Calculated properties

formula; space group; case; theory; ΔH_f [eV/atom]; lab value
YbAl2Ge2; P-3m1; -; r²SCAN; -0.50; -
LiSr2Be(B2O5)(BO3); P21/c; -; r²SCAN; -2.91; -
pseudowollastonite-type SrGeO3; C2/c; -; r²SCAN; -2.52; -
hexagonal CsSnP; #186; -; GGA-PBEsol; -0.36; -
trigonal NiHfSe₂; #156; -; r²SCAN; -1.02; -
tetragonal SrFe₂AsP; #107; -; r²SCAN; -0.71; -
Tl2AgGaF6; R-3m; -; r²SCAN; -2.20; -
tetragonal BaBe₂N₂; #140; -; GGA-PBE; -0.97; -
hexagonal RbKNa₂Te₄; #187; -; r²SCAN; -0.91; -
trigonal Li₂LaCuAs₂; #156; -; r²SCAN; -1.03; -
tetragonal NbRuRhAl; #99; -; r²SCAN; -0.69; -
rhombohedral Ce₂Rh₃Ga; #166; -; r²SCAN; -0.88; -
monoclinic CsFeSe₂; #15; -; r²SCAN+rVV10; -0.83; -
monoclinic NiMnF₆; #12; -; r²SCAN+U; -2.45; -
orthorhombic BaCdSbH; #31; -; r²SCAN; -0.75; -
monoclinic NaMnCr₃S₆; #5; -; r²SCAN; -1.12; -
double perovskite LiPr₂RuO₆; -; -; r²SCAN; -2.64; -
Lu2SeF4; R-3m; -; r²SCAN; -3.78; -
trigonal Mg₂VO₃; #164; -; r²SCAN; -2.73; -
hexagonal CaZnSi; #194; non-spin-polarized; r²SCAN; -0.53; -
Sr2Mn2CmO7; I4/mmm; -; r²SCAN; -2.82; -
Cu3Au-type Pt₃Sc; -; -; SCAN; -1.23; formation enthalpy -0.98 eV/atom
orthorhombic BaSrZr₂O₆; #31; -; GGA-PBE; -3.29; -
1T-zirconium diselenide; -; -; r²SCAN; -1.58; -